Computed values

At the r²SCAN+U+rVV10 level, Br5CuMnTl2 (space group Cmc2_1) shows a sizes of spin moments (with spin-orbit coupling, Mn) of 4.55 μB.

According to r²SCAN+rVV10, Cl8NpRbTl2 (space group P2/m) has an electrons per atom (filled shells, Rb 4p) of 6.0, a band centre from the Fermi level (filled shells, Rb 4p) of -9.43 eV, an electrons per atom (filled shells, Tl 6s) of 1.8, a band centre from the Fermi level (filled shells, Tl 6s) of -3.42 eV, an electrons per atom (filled shells, Tl 6p) of 0.8 and an electrons per atom (filled shells, Np 6d) of 2.1.

At the r²SCAN+rVV10 level, CsRb2Cl3 (space group P-3m1) shows a mean electron mass of 0.43 electron masses.

According to r²SCAN+rVV10, As8In7PtS32 (space group C2) has a bulk modulus of 23 GPa.

According to DD-RSH-CAM, interstitial Nd in NdOCl (space group P4/nmm) (remark: 4f levels left out) has a transition level above valence band (0/-1) of 5.59 eV, a transition level below conduction band (0/-1) of 1.65 eV, a transition level above valence band (-1/-2) of 6.54 eV, a transition level below conduction band (-1/-2) of 0.70 eV, a transition level above valence band (-2/-3) of 6.90 eV and a transition level below conduction band (-2/-3) of 0.34 eV.

According to r²SCAN shifted to the HSE06 gap, β-Li3O4P has a refractive index at long wavelengths of 1.56, an electronic permittivity of 2.43, a refractive index at 589 nm of 1.57, a birefringence at long wavelengths of 0.003, a birefringence at 589 nm of 0.003 and a Abbe number of 87. As measured, it has a refractive index of 1.553 (at 589 nm, least principal value, optical mineralogy).

At the HSE06 + SOC level, the In0.9375Ga0.0625As/In0.8125Al0.1875As interface (substrate: InP(001)) shows an electron barrier from the first layer into the second of 0.266 eV, a hole barrier from the first layer into the second of 0.139 eV, a theoretical first layer's gap of 0.346 eV and a theoretical second layer's gap of 0.751 eV.

According to HSE, Ag2S2SnTe (space group Imm2) has a lattice constant a of 4.308 Å, a lattice constant b of 12.48 Å, a lattice constant c of 6.157 Å, a density of 5.279 g/cm³ and a mean distance to the nearest neighbour of 2.512 Å.

At the r²SCAN shifted to the HSE06 gap level, BaV2O6 (space group P-31m) shows a refractive index at long wavelengths of 2.31, an electronic permittivity of 5.33, a refractive index at 589 nm of 2.45, a birefringence at long wavelengths of 0.135, a birefringence at 589 nm of 0.184 and a Abbe number of 12.

At the r²SCAN level, barium dissolved at low concentration in Fe6Ge6Ti (space group P6/mmm) (remark: it replaces Ti; with a chemical potential of -1.44 eV for the replaced atom) shows a heat of solution from its element of 1.54 eV.

At the WC level, IrSiTa (space group F-43m) shows a volume of 17.2 Å³ per atom. Measurements on IrSiTa (Pnma) find a volume of 14.64 Å³/atom (diffraction).

According to HSE, Cd2Se3TeZn2 (space group Pm) (under +2.25% shear between [001] and [010]) has a lowest optical phonon at the zone centre (negative if imaginary) of 37.83 cm⁻¹.